DFT results

At the PET-OMAD-S+D3(BJ) (machine-learned potential) level, KCdCl2Br (P4/mmm) shows a compression modulus of 35 GPa.
According to HSE06, AlB2-type NbB2 (No. 191) has a compression modulus of 310 GPa.
According to PET-OMat-S (machine-learned potential), Mo4Ag (I4/m) has a compression modulus of 200 GPa.
According to AM05, NiCuSn4 (P4/mmm) has a compression modulus of 93 GPa.
At the PBEsol level, rhombohedral NbMo2CrO6 (No. 146) (remark: doubtful) shows a compression modulus of 229 GPa.
According to r²SCAN, monoclinic LaNb2O6 (No. 12) has a compression modulus of 134 GPa.
According to r²SCAN+rVV10, tetragonal Sr2Ta5O9 (No. 123) has a compression modulus of 218 GPa.
At the PET-MAD-S 1.6 (machine-learned potential) level, tetragonal BaScGeF (No. 129) shows a compression modulus of 46 GPa.
At the PET-MAD-S 1.6 (machine-learned potential) level, hexagonal SrMgAl4 (No. 191) shows a compression modulus of 46 GPa.
At the r²SCAN level, rhombohedral La2ZnPdO6 (No. 148) shows a compression modulus of 166 GPa.
At the r²SCAN level, tetragonal La3ZnGa2 (No. 123) shows a compression modulus of 52 GPa.
According to r²SCAN+rVV10, α-Li3BO3 has a compression modulus of 83 GPa.
At the r²SCAN+rVV10 level, monoclinic La6Sb3TeSe2 (No. 12) shows a compression modulus of 63 GPa.
Experiment gives Cd2SiO4 (Fddd) a bulk modulus of 119.2 GPa (single crystal, 298 K, single-crystal X-ray diffraction in a diamond-anvil cell to 9.51 GPa). According to vdW-DF3-opt2, thenardite-type Cd2SiO4 has a compression modulus of 122 GPa.
At the PET-OMat-S (machine-learned potential) level, Hf3Sn (Pm-3n) shows a compression modulus of 105 GPa.
At the r²SCAN level, Sr2AgP (R-3m) shows a compression modulus of 28 GPa.
At the r²SCAN level, rhombohedral MgZrO3 (No. 161) shows a compression modulus of 161 GPa.
At the r²SCAN level, trigonal SrRe2O8 (No. 164) shows a compression modulus of 16 GPa.
At the r²SCAN level, YAgCr2O8 (I-4m2) shows a compression modulus of 98 GPa.
According to r²SCAN+rVV10, rhombohedral WTe2 (No. 160) has a compression modulus of 40 GPa.
Experimentally, BaMoO4 (I41/a) has a bulk modulus of 56 GPa (scheelite, high-pressure synchrotron powder X-ray diffraction). According to rev-vdW-DF2, scheelite-type BaMoO4 (No. 88) has a compression modulus of 62 GPa.
At the r²SCAN level, tetragonal TiTaSb (No. 139) shows a compression modulus of 120 GPa.
At the r²SCAN level, tetragonal Zr4InSn (No. 124) shows a compression modulus of 104 GPa.
Measurements on WO3 (P21/c) find a bulk modulus of 27 GPa. At the r²SCAN level, orthorhombic WO3 (No. 63) shows a compression modulus of 158 GPa.
At the r²SCAN level, orthorhombic MgNiSn2 (No. 63) shows a compression modulus of 78 GPa.
At the PBEsol level, rhombohedral Rb2KCu3Bi2 (No. 166) shows a compression modulus of 19 GPa.
According to r²SCAN, NaY5W12O32 (P2/m) has a compression modulus of 144 GPa.
At the PBEsol level, Sr4BeCdP2As2 (Pm) shows a compression modulus of 37 GPa.
According to r²SCAN+rVV10, tetragonal CaHgSn2P4 (No. 82) has a compression modulus of 59 GPa.
According to PBEsol, rhombohedral Ga7P4As2Sb (No. 160) has a compression modulus of 73 GPa.
According to PBEsol, triclinic Y3ScS8 (No. 1) has a compression modulus of 79 GPa.
According to r²SCAN, monoclinic TiV6Al2 (No. 12) has a compression modulus of 127 GPa.